Q: What does HSE06+D3 give for BiClO₂Sn (I4mm)?
A: The calculated minimum direct band gap is 2.35 eV, the calculated band gap with SOC is 2.00 eV, the ρ is 7.36 g/cm³ and the energy above the convex hull of competing phases is 65 meV/atom.

Q: What does r²SCAN give for GeS₂ (P4₂/nmc) (temperature: 300, carriers: holes, doping: 19)?
A: The calculated band gap with SOC is 1.54 eV.
Measurements on GeS2 (phase not stated) find a band gap of 3.4 eV.

Q: What does r²SCAN give for As₂GdO₂YZn₂ (P4mm)?
A: The energy separation to the next valence band of the same spin is 0.00 eV.

Task: estimate the mBEEF result for Ca₂NSbSr (P4/mmm).
Answer: average electron effective mass 0.23 m0

Task: estimate the r2SCAN+rVV10 result for Pm-3m Ca3PN(110) on R-3m TlSbTe2(10-14).
Answer: work of separation per unit area 0.99 J/m2, shortest nearest-neighbor distance across the interface 2.06 Å and interface dipole potential step ΔV -1.76 eV

Q: What does r²SCAN give for CaCuO₂ (Cmmm)?
A: The dE_g/dP is -1.0 meV/GPa, the calculated dE_g/d ln V is 0.12 eV, the calculated direct-gap volume deformation potential aV is -0.43 eV, the slope of ln(magnetic moment) vs. ln(volume) is 0.38 and the bulk modulus −V(∂P/∂V) is 120 GPa.
In the lab, CaCuO2 (P4/mmm) shows a bulk modulus of 96 GPa.

Q: What does BLYP give for NZP-type O₁₂P₃RbTi₂?
A: The formation enthalpy is -2.60 eV atom⁻¹.

Q: What does r2SCAN+rVV10 give for Ba₂S₆ScU (P2₁/c)?
A: The E_above_hull is 0.0 meV/atom, the E_coh per atom is 5.50 eV atom⁻¹, the ρ is 4.84 g/cm³ and the ΔEf with SOC is -2.200 eV atom⁻¹.

Q: What does r2SCAN+SOC give for AgK₃O₂ (Ibam)?
A: The spin splitting ΔEVB is 0.00 meV, the coefficient α of the SOC-induced valence-band spin splitting is 0.00 eV Å, the conduction band spin-splitting energy is 0.00 meV and the CB spin-splitting coefficient α is 0.00 eV Å.

Q: What does r²SCAN give for Ga₃Pm₂Ru (P6₃/mmc)?
A: The mean atomic volume is 19.5 Å³ per atom.

Task: estimate the r2SCAN+rVV10 result for TiN(001) on B-ended AlB2(0001) (aluminium diboride structure) (remark: this method failed its lab check).
Answer: interface separation energy 2.41 J/m2 and min(W_sep, 2γ_metal) 2.41 J/m2

Task: estimate the r²SCAN result for Ba₂CdO₆Po (Fm3̄m).
Answer: mean Bader effective charge QB of Ba 1.62 e, mean Bader effective charge QB of Cd 1.40 e, mean Bader effective charge QB of Po 2.97 e and mean Bader effective charge QB of O -1.27 e

Q: What does r2SCAN+rVV10 give for melt-quenched amorphous Si₀.₇₆Al₀.₂₄O₁.₇₄₂N₀.₀₉₂ (remark: a learned potential made the glass)?
A: The k_min(300 K) in the Cahill-Pohl model is 1.1 W/(m·K), the high-temperature k_min from the Cahill model is 1.3 W/(m·K), the longitudinal sound speed cL is 6.39 km s⁻¹ and the transverse sound velocity vt is 3.79 km s⁻¹.

Task: estimate the HSE06+SOC result for AsSiTe₃ (R3̄).
Answer: undoped a-axis Seebeck coefficient at 600 K -458 μV K⁻¹, undoped a-axis Seebeck coefficient at 900 K -214 μV K⁻¹, undoped thermopower at 600 K with ∇T along c -17 μV K⁻¹ and undoped thermopower at 900 K with ∇T along c 7 μV K⁻¹

Q: What does MVS give for CaHgO₂ (R3̄m)?
A: The calculated smallest direct gap is 3.397 eV.

Task: estimate the LAK result for FePd (I4₁/amd) (+1% biaxial strain in the (001) plane, other dimensions held).
Answer: density of states N(E) averaged over approximately EF ± 0.2 eV 0.865 states/eV per atom, mean Fermi speed 3.110 10⁵ m/s, spin polarization P close to the Fermi level -74.10 % and largest on-site spin moment 3.313 μ_B
In the lab, unstrained FePd (P4/mmm) shows an ordered moment of 2.9 μB (for Fe, neutron diffraction).